Computed values

r2SCAN meta-GGA gives Al4GeO8 (C2/m) (+2% uniaxial strain along [100], other dimensions held) a minimum optical phonon frequency ω_min at the Γ point (imaginary modes negative) of 171.7 cm^-1, an average electronic part of the relative permittivity of 3.031 and a long-wavelength refractive index n_∞ averaged over polarisation directions of 1.741.
r2SCAN+U+rVV10 predicts that Sr2FeO3I (P4/nmm, #129) has a formation energy of -2.46 eV atom⁻¹.
Boltzmann equation in r2SCAN+rVV10 gives SrThAs2 (R-3m, #166) (temperature: 300, grain: 50) an average lattice thermal conductivity at 300 K from the Boltzmann transport equation with r2SCAN of 8.65 W m-1 K-1, a worst-direction phonon thermal conductivity k_ph at 300 K (Boltzmann transport, r2SCAN) of 6.07 W m-1 K-1, a κ_ph anisotropy ratio (max/min, 300 K, r2SCAN-BTE) of 1.64, a r2SCAN Boltzmann-equation mean phonon linewidth relative to frequency at 300 K of 0.52 %, a relative coherence contribution to the lattice thermal conductivity at 300 K (BTE, r2SCAN) of 0.71 % and an average lattice thermal conductivity at 300 K for a grain size of 50 nm (r2SCAN+rVV10) of 4.5 W m-1 K-1.
DD-RSH-CAM predicts that the oxygen self-interstitial in zincite (zinc(II) oxide) has a (0/1+) charge transition level above the VBM of 1.67 eV, a (0/1+) charge transition level below the CBM of 2.25 eV, a (2-/0) charge transition level above the VBM of 3.91 eV and a (2-/0) charge transition level below the CBM of 0.01 eV.
r2SCAN meta-GGA gives Ba4PtO6 (R-3c, #167) an ε(0) of 17.7.
r2SCAN meta-GGA gives Zn2VO4(OH) (Pnma, #62) an electron effective mass along c of 3.8 mₑ, a m_e*[010] of 6.1 mₑ and an effective mass of electrons along the crystallographic a axis of 7.6 mₑ.
r2SCAN meta-GGA gives NbRuRhAu (Pmmm, #47) a small-sphere absorption in water over the 400–700 nm range of 7.2 μm²/μm³ and a small-sphere absorption in water over the 700–1350 nm range of 2.4 μm²/μm³.
r2SCAN+rVV10 with HSE06 band edges predicts that Pnma CaTiO3(010) on I41/amd TiO2(112) has a valence band offset ΔE_v (positive if lower in TiO2) of 0.125 eV and a conduction band offset ΔE_c (positive if lower in TiO2) of 0.460 eV.
r2SCAN+rVV10 predicts that C4H9CaCl2N3O11 (P-1, #2) has a volume per atom of 10.2 Å³ per atom. In the lab, it shows a volume of 10.92 Å³/atom (296 K, diffraction).
r2SCAN+rVV10 predicts that VCu3P2 (P21/m) has a magnetic moment of 0.35 Bohr magnetons per atom.
r2SCAN shifted to the HSE06 gap gives BaAg4Cu3F12 (Im-3) a static refractive index n(0) of 1.69, a high-frequency dielectric constant ε_∞ of 2.85, an optical constant n at 589 nm of 1.75, a ν_d of 12, a direct-transition absorption onset at α = 1 × 10⁴ cm⁻¹ of 3.12 eV and a calculated absorption threshold measured from the band-gap energy of 0.05 eV.
r2SCAN meta-GGA gives MgHg4Te5 (I-4m2, #119) a shear modulus of 14 GPa and a Young's modulus of elasticity of 37 GPa.
r2SCAN meta-GGA predicts that LaCo2Zn5 (Immm, #71) has a T_N of 410 K, a T_ord (mean field) of 516 K, a magnon energy bandwidth of 333 meV and a largest spin-wave velocity of 66 km/s.
r2SCAN+rVV10 with HSE06 band edges predicts that the potassium self-interstitial in antifluorite potassium hexachloroplatinate(IV) (remark: further charges may be stable) has a luminescence band width at 300 K for capture of a hole by the defect with charge 0 of 0.53 eV.
r2SCAN+U gives Cs2Cu3ThF12 (C2, #5) a magnetic moment of 0.00 Bohr magnetons per atom.
r2SCAN meta-GGA predicts that Ca3InH2 (Cmcm, #63) has an average Bader charge of Ca of 1.35 e, an average Bader charge of In of -2.41 e and an average Bader charge of H of -0.82 e.